DFT results

## Na2SrSiO4 (I-42m)
OFR2 results
V/N: 13.0 Å³/atom

## MgZr2O5 (Cmcm)
r²SCAN shifted to the HSE06 gap results
refractive index n (λ → ∞): 1.89
high-frequency dielectric constant ε∞: 3.56
n at 589 nm: 1.92
birefringence in the long-wavelength limit: 0.062
birefringence at 589 nm: 0.066
Abbe number: 43

## Rb2Se2 (P-62m)
r²SCAN and r²SCAN+rVV10 results
remark: signs depend on the cell's orientation
electronic EO coefficient r11^el: -0.16 pm/V

## C15 YIr2 (Fd-3m)
r2SCAN meta-GGA results
V/N: 17.9 Å³/atom
observed: volume 17.75 Å³/atom (diffraction)